First-principles data

Task: estimate the r2SCAN meta-GGA result for the calcium molybdenum nitride Ca₃MoN₃ [#63].
Answer: volume 16 Å³ per atom

Q: What does PET-OMat-S (machine-learned potential) give for TiHf2B6 [P6/mmm]?
A: The volume is 10 Å³ per atom.

In experiments on NbO2 (I41/a), the volume is 11.68 Å³/atom (diffraction).
Q: What does HSE06 hybrid DFT give for alpha-NbO₂?
A: The volume is 12 Å³ per atom.

Task: estimate the DFT (PBEsol) result for Mg₂HfTiAg₈ intermetallic [#71].
Answer: volume 17 Å³ per atom

Task: estimate the SCAN result for CdIr₂Sn₂ intermetallic [#164] (+3% biaxial strain parallel to (0001)).
Answer: volume 20 Å³ per atom

Q: What does r²SCAN+U give for the yttrium copper vanadium oxide YCu₃V₄O₁₂ [#12]?
A: The volume is 10 Å³ per atom.

Task: estimate the r2SCAN meta-GGA result for SrY₂Pd₃ intermetallic [#123].
Answer: volume 23 Å³ per atom

Task: estimate the r2SCAN meta-GGA result for AcBO₃ [#62].
Answer: volume 14 Å³ per atom